Calculated properties

Mo2SiP (space group P-6m2); r2SCAN (remark: without LO-TO splitting); top zone-centre optical mode: 445 cm⁻¹
Cs3CaF5 (space group Immm); r2SCAN (remark: without LO-TO splitting); top zone-centre optical mode: 422 cm⁻¹
Te₇O₁₂F₄ (space group P1); r2SCAN+rVV10 (remark: without LO-TO splitting); top zone-centre optical mode: 835 cm⁻¹
gamma-titanium aluminide (space group P4/mmm), (001) biaxial strain, ε∥ = +3%, ε⊥ = 0; r2SCAN (remark: without LO-TO splitting); top zone-centre optical mode: 284 cm⁻¹
zirconium nitride chloride (ZrNCl) (space group P4/nmm); r2SCAN (remark: without LO-TO splitting); top zone-centre optical mode: 716 cm⁻¹ [experiment: ZrNCl (R-3m): highest zone-centre phonon 601 cm⁻¹ (Raman scattering)]
BAlP₂ (space group P4̄m2); PET-OMAD-S (machine-learned potential) (remark: without LO-TO splitting); top zone-centre optical mode: 654 cm⁻¹
KNb(BO₃)₂ (space group R3̄c); r2SCAN+rVV10 (remark: without LO-TO splitting); top zone-centre optical mode: 1230 cm⁻¹
AgCd (space group Pm3̄m), at 1.5 gigapascals; PET-OMAD-S (machine-learned potential) (remark: without LO-TO splitting); top zone-centre optical mode: 144 cm⁻¹
BAl₂AsSb₂ (space group P3m1); PBE (remark: without LO-TO splitting); top zone-centre optical mode: 574 cm⁻¹
Li2BeCl4 (space group Pmn21); r2SCAN (remark: without LO-TO splitting); top zone-centre optical mode: 565 cm⁻¹
Ag3Cu3Al2 (space group R-3m); MACE-MPA-0 (machine-learned potential) (remark: without LO-TO splitting); top zone-centre optical mode: 234 cm⁻¹
ordered Sc₀.₂₅Ga₀.₅Al₀.₂₅N (space group P4̄2m); PET-OMat-S (machine-learned potential) (remark: without LO-TO splitting); top zone-centre optical mode: 676 cm⁻¹
LiScBr₄ (space group P2/c); r2SCAN (remark: without LO-TO splitting); top zone-centre optical mode: 308 cm⁻¹
alpha-germanium telluride (space group R3m), +3% biaxial strain parallel to (112̄0); CHGNet 0.3.0 (machine-learned potential) (remark: doubtful; without LO-TO splitting); top zone-centre optical mode: 83 cm⁻¹ [experiment: unstrained GeTe (R3m): highest zone-centre phonon 123 cm⁻¹ (Raman)]
NbMo (space group Pm3̄m); PET-OMAD-S (machine-learned potential) (remark: without LO-TO splitting); top zone-centre optical mode: 246 cm⁻¹
NbRuAgAl (space group I4̄m2); PBEsol (remark: without LO-TO splitting); top zone-centre optical mode: 302 cm⁻¹
rutile iridium oxide; LDA (remark: without LO-TO splitting); top zone-centre optical mode: 796 cm⁻¹ [experiment: highest zone-centre phonon 752 cm⁻¹ (rutile, A1g, highest of Raman-active modes only, Raman scattering)]
Fe₂ZrSi₂ (space group I4/mmm); PBEsol (remark: without LO-TO splitting); top zone-centre optical mode: 468 cm⁻¹
calcium carbide (CaC₂) (space group I4/mmm); PBEsol (remark: without LO-TO splitting); top zone-centre optical mode: 1862 cm⁻¹ [experiment: highest zone-centre phonon 1860 cm⁻¹ (powder)]
rock-salt magnesium sulfide (space group Fm3̄m), at 5 gigapascals; PET-OMAD-S (machine-learned potential) (remark: without LO-TO splitting); top zone-centre optical mode: 296 cm⁻¹ [experiment: MgS (Fm-3m) at ambient pressure: highest zone-centre phonon 240 cm⁻¹ (infrared spectroscopy)]
rock-salt potassium hydride; PBE (remark: without LO-TO splitting); top zone-centre optical mode: 450 cm⁻¹
InAl2As3 (space group I-4m2); PBEsol (remark: without LO-TO splitting); top zone-centre optical mode: 368 cm⁻¹
wurtzite magnesium selenide; PET-OMAD-S (machine-learned potential) (remark: without LO-TO splitting); top zone-centre optical mode: 284 cm⁻¹
Ti₂VCN₂ (space group I4/mmm); PBEsol (remark: without LO-TO splitting); top zone-centre optical mode: 699 cm⁻¹